Simulation summary

According to r²SCAN+rVV10, P42/mnm IrO2(100) on Pnma Zr3N4(100) (remark: this method failed a lab check: work of separation) has a work of separation (WoS) of 2.97 J/m². Measurements on CoPd (alloy, Fm-3m) at ambient pressure find an ordered moment of 2 μB (for Co, neutron diffuse scattering). At the DFT-LDA level, CoPd (R-3m) (at 6 GPa) shows a DOS within ~0.2 eV of E<sub>F</sub> of 1.067 states/eV per atom, an average v<sub>F</sub> of 3.638 10⁵ m/s, a spin polarisation near the Fermi level of -72.02 %, a maximum local spin moment of 1.826 μ_B, a MAE (positive for easy axis) of 0.127 meV atom⁻¹ and a magnetocrystalline anisotropy constant K (K > 0 for an easy axis) of 1.635 MJ/m³.